Crystal & Space group & Case & Theory & Volume [Å³ per atom] & experiment \\
\hline
merenskyite (PdTe$_{2}$) & - & -1.5% (10$\bar{1}$0) biaxial strain & r²SCAN+SOC & 24.8 & unstrained PdTe2 (P-3m1): volume = 23.90 Å³/atom (113 K, diffraction) \\
TiTaV2C4 & C2/m & - & DFT (r2SCAN) & 9.8 & - \\
Al$_{6}$AuBa$_{2}$Si$_{4}$ & R$\bar{3}$m & - & DFT (r2SCAN) & 22.8 & - \\
Hg$_{2}$PbSSe$_{2}$ & P3m1 & - & PET-MAD-S 1.6 (machine-learned potential) & 31.6 & - \\
NaPuSr$_{2}$Te$_{4}$ & P2/m & - & r²SCAN+rVV10 & 34.5 & - \\
ordered Mg$_{0.75}$Zn$_{0.25}$O & C2/m & +1.5% (100) biaxial strain & DFT (r2SCAN) & 9.6 & - \\
SrCoNiP2 & I-4m2 & - & DFT (r2SCAN) & 16.7 & - \\
AlCdGaTi & Pmmm & periodic 1/1 multilayer & DFT (r2SCAN) & 16.7 & - \\